First-principles data

anhydrite (CaO4S), Li_{i}, in the growth that favours it most | r2SCAN with HSE06 band edges (remark: further charges may be stable) | formation energy with Fermi level in mid gap 1.01 eV
Mn2O8WZr in Cmmm, no. 65 | hybrid DFT (HSE06) | sizes of the largest moments within atomic spheres (Mn) 3.36 μB
Cu2O8Ru3 in C2/m, no. 12 | DFT (r2SCAN) | shear modulus 61.6 GPa | Young's modulus 163 GPa | Poisson ratio 0.32 | density 6.59 g/cm³ | hydrostatic bulk modulus 144 GPa | universal anisotropy index 1.3
La3InAl in Cmcm | DFT (r2SCAN) | mean Bader charge (La) 0.85 e | mean Bader charge (In) -1.28 e | mean Bader charge (Al) -1.27 e
Cu in Fm-3m, no. 225 | DFT (r2SCAN) (remark: metallic, and in good metals electrons carry most of the heat) | electronic thermal conductivity by Wiedemann Franz at 300 K 430 W/(m K) | bulk over shear modulus 2.84 | longitudinal sound speed 5.10 km/s | transverse sound speed 2.50 km/s | mean sound speed 2.81 km/s | Debye temperature 371 K | minimum lattice thermal conductivity 1.1 W/(m K) [measured: longitudinal speed of sound 4760 m/s, or 4.76 km/s (298 K, annealed), transverse speed of sound 2.27 km/s (298 K), mean speed of sound 2.612 km/s (Debye average of CRC Handbook measured speeds), Debye temperature 315 K (3-layer polytype, calorimetric, fitted where Cm = half of 3R)]
Fe2GaNi9 in P4/mmm, no. 123 | DFT (r2SCAN) | unscreened plasma energy of free electrons 4.99 eV | least unscreened plasma energy over polarisations 4.69 eV | lowest plasmon 12.02 eV | plasmonic quality −ε1/ε2 at 633 nm 0.48 | sunlight absorbed by an opaque piece 32 % | daylight through a 10 nm film 16 %
CdCl6Mg3Zn2 in C2/m, no. 12 | DFT (PBEsol) (remark: doubtful: it relaxed to a cell whose proportions differ from the given one's by over 8%) | hole mass (harmonic mean over directions) 0.390 m_e | highest zone-centre vibration of the computed cell 371.6 cm⁻¹ | energy of mixing from MgCdCl2 and MgZnCl2 in the R-3m structure -9.666 meV/atom
La2Na2O6Pt in C2, no. 5 | DFT (r2SCAN) | energy above hull 2 meV/atom | cohesive energy 5.38 eV/atom | density 6.88 g/cm³ | formation energy with spin-orbit coupling -2.408 eV/atom